{"formula": "Al4CO4 (aluminum tetraoxycarbide)", "sg": "Cmc2_1", "case": "uniaxial strain ε = +1.5% along [001]", "xc": "DFT-PBEsol", "lowest optical phonon at the zone centre (negative if imaginary) [cm⁻¹]": 151.1}
{"formula": "CaSrSb", "sg": "I4/mmm", "xc": "BEEF-vdW", "lowest optical phonon at the zone centre (negative if imaginary) [cm⁻¹]": 62.18}
{"formula": "GaIn3NAs3", "sg": "Amm2", "xc": "DFT-r2SCAN", "lowest optical phonon at the zone centre (negative if imaginary) [cm⁻¹]": -102.0}
{"formula": "AlZn2Sr2", "sg": "Immm", "xc": "DFT-HSE06", "lowest optical phonon at the zone centre (negative if imaginary) [cm⁻¹]": 80.78}
{"formula": "tungstenite (tungsten disulfide)", "sg": "P6_3/mmc", "case": "ε_biax = -2% in the (0001) plane", "xc": "r2SCAN+D3(BJ)", "lowest optical phonon at the zone centre (negative if imaginary) [cm⁻¹]": 26.68, "mean lattice thermal conductivity at 300 K [W/(m K)]": 157.4, "lattice thermal conductivity across the c axis at 300 K [W/(m K)]": 234.3, "lattice thermal conductivity along the c axis at 300 K [W/(m K)]": 3.517, "mean lattice thermal conductivity at 300 K with a single isotope of each element [W/(m K)]": 221.6, "measured": "unstrained WS2 (P63/mmc): thermal conductivity 53 W/(m K) (bilayer), thermal conductivity 124 W/(m K) (in the basal plane, 295 K), thermal conductivity 2.9 W/(m K) (along c, 295 K, frequency-domain thermoreflectance)"}
{"formula": "Ca5OSe4", "sg": "I-4m2", "case": "fixed Cd5OSe4 cell", "xc": "DFT-PBEsol", "lowest optical phonon at the zone centre (negative if imaginary) [cm⁻¹]": -44.17}
{"formula": "RhTa5", "sg": "P4/mmm", "case": "ε_biax = -1% in the (001) plane", "xc": "DFT-HSE06", "lowest optical phonon at the zone centre (negative if imaginary) [cm⁻¹]": 77.61}
{"formula": "Ni10CoMn", "sg": "C2/m", "xc": "MACE-MPA-0 (machine-learned potential)", "lowest optical phonon at the zone centre (negative if imaginary) [cm⁻¹]": 127.8}
{"formula": "Co3TaTi4", "sg": "P4/mmm", "case": "uniaxial strain ε = +0.8% along [110]", "xc": "DFT-r2SCAN", "lowest optical phonon at the zone centre (negative if imaginary) [cm⁻¹]": 68.25}
{"formula": "Ti3Ag", "sg": "Pm-3n", "case": "-1% biaxial strain in the (001) plane", "xc": "PET-OMat-S (machine-learned potential)", "lowest optical phonon at the zone centre (negative if imaginary) [cm⁻¹]": 115.2}
{"formula": "Li3Cs3P2", "sg": "R-3m", "case": "fixed Cs3Li3As2 cell", "xc": "MACE-MPA-0 (machine-learned potential)", "lowest optical phonon at the zone centre (negative if imaginary) [cm⁻¹]": 24.70}
{"formula": "zinc-blende mercury selenide", "sg": "F-43m", "case": "ε_biax = +2% in the (110) plane", "xc": "Stillinger-Weber (force field)", "lowest optical phonon at the zone centre (negative if imaginary) [cm⁻¹]": 210.5}
{"formula": "Ag3LiI4", "sg": "I-42m", "xc": "DFT-r2SCAN", "lowest optical phonon at the zone centre (negative if imaginary) [cm⁻¹]": 24.51, "mean electronic relative permittivity": 4.141, "long-wavelength refractive index (mean over directions)": 2.035, "birefringence (extraordinary less ordinary index)": -0.002}
{"formula": "IrMo2Si3", "sg": "P4/mmm", "xc": "DFT-PBEsol", "lowest optical phonon at the zone centre (negative if imaginary) [cm⁻¹]": 57.93}
{"formula": "chalcopyrite SnCdSb2", "case": "ε_biax = +2.4% in the (100) plane", "xc": "SG4", "remark": "doubtful: differences from other cells or methods may come from unequal k-meshes, smearings or other settings", "lowest optical phonon at the zone centre (negative if imaginary) [cm⁻¹]": 29.43}
{"formula": "NiRhMo", "sg": "P6_3/mmc", "case": "fixed TaRhNi cell", "xc": "DFT-HSE06", "remark": "doubtful", "lowest optical phonon at the zone centre (negative if imaginary) [cm⁻¹]": -47.27}
{"formula": "HgCN2 (mercury(II) cyanamide)", "sg": "R-3m", "xc": "DFT (LDA)", "lowest optical phonon at the zone centre (negative if imaginary) [cm⁻¹]": 143.1}
{"formula": "MnCo4Cd2In", "sg": "Pmmm", "xc": "SevenNet-l3i5 (machine-learned potential)", "remark": "doubtful: it relaxed to a cell whose proportions differ from the given one's by over 8%", "lowest optical phonon at the zone centre (negative if imaginary) [cm⁻¹]": -51.34}
{"formula": "Ga4AsPSb2", "sg": "I-4", "xc": "B3LYP", "lowest optical phonon at the zone centre (negative if imaginary) [cm⁻¹]": 75.16}
{"formula": "Cd3AuCa", "sg": "I4mm", "xc": "DFT-r2SCAN", "lowest optical phonon at the zone centre (negative if imaginary) [cm⁻¹]": 59.80}
{"formula": "SnAlAgTe4", "sg": "I-4", "xc": "DFT-r2SCAN", "lowest optical phonon at the zone centre (negative if imaginary) [cm⁻¹]": 42.29}
{"formula": "KTaO3 (potassium tantalate)", "sg": "R-3", "xc": "DFT-PBEsol", "remark": "doubtful: two programs disagree under PBEsol", "lowest optical phonon at the zone centre (negative if imaginary) [cm⁻¹]": 94.96}
{"formula": "PbCl4 (lead tetrachloride)", "sg": "I-42m", "xc": "HSE06+D3", "lowest optical phonon at the zone centre (negative if imaginary) [cm⁻¹]": 48.49}
{"formula": "Cd4Zn3S6Se", "sg": "R3m", "case": "-1% biaxial strain in the (0001) plane", "xc": "DFT-r2SCAN", "lowest optical phonon at the zone centre (negative if imaginary) [cm⁻¹]": 23.83}
{"formula": "WAs2 (tungsten diarsenide)", "sg": "P6_3/mmc", "xc": "AM05", "lowest optical phonon at the zone centre (negative if imaginary) [cm⁻¹]": 47.93}
{"formula": "W5Nb2", "sg": "R-3m", "case": "ε_biax = -0.5% in the (0001) plane", "xc": "DFT-r2SCAN", "lowest optical phonon at the zone centre (negative if imaginary) [cm⁻¹]": 141.7}
{"formula": "Ga2At3", "sg": "I4_1/amd", "case": "ε_biax = -1.5% in the (110) plane", "xc": "DFT (LDA)", "lowest optical phonon at the zone centre (negative if imaginary) [cm⁻¹]": -35.42}
{"formula": "Cu3Au-type Pt3V", "case": "uniaxial ε_[111] = +2%, ε_⊥ = 0", "xc": "MEAM (force field)", "lowest optical phonon at the zone centre (negative if imaginary) [cm⁻¹]": 116.1}
{"formula": "ScYO4", "sg": "Cm", "xc": "DFT-r2SCAN", "lowest optical phonon at the zone centre (negative if imaginary) [cm⁻¹]": 166.1}
{"formula": "In5P4Sb", "sg": "I-4", "xc": "GFN1-xTB (tight binding)", "lowest optical phonon at the zone centre (negative if imaginary) [cm⁻¹]": 41.65}
{"formula": "MoWO4", "sg": "R3m", "xc": "rVV10", "lowest optical phonon at the zone centre (negative if imaginary) [cm⁻¹]": 28.40}
{"formula": "2H-aluminum phosphide", "case": "ε_biax = -1.6% in the (0001) plane", "xc": "DFT-PBEsol", "lowest optical phonon at the zone centre (negative if imaginary) [cm⁻¹]": 96.56, "mean lattice thermal conductivity at 300 K [W/(m K)]": 75.28, "lattice thermal conductivity across the c axis at 300 K [W/(m K)]": 75.19, "lattice thermal conductivity along the c axis at 300 K [W/(m K)]": 75.48, "mean lattice thermal conductivity at 300 K with a single isotope of each element [W/(m K)]": 75.28, "measured": "unstrained AlP (F-43m): thermal conductivity 0.9 W/(cm K) (300 K); unstrained AlP (cubic, F-43m): thermal conductivity 92 W/(m K); unstrained AlP (sphalerite, F-43m): thermal conductivity 92 W/(m K) (300 K)"}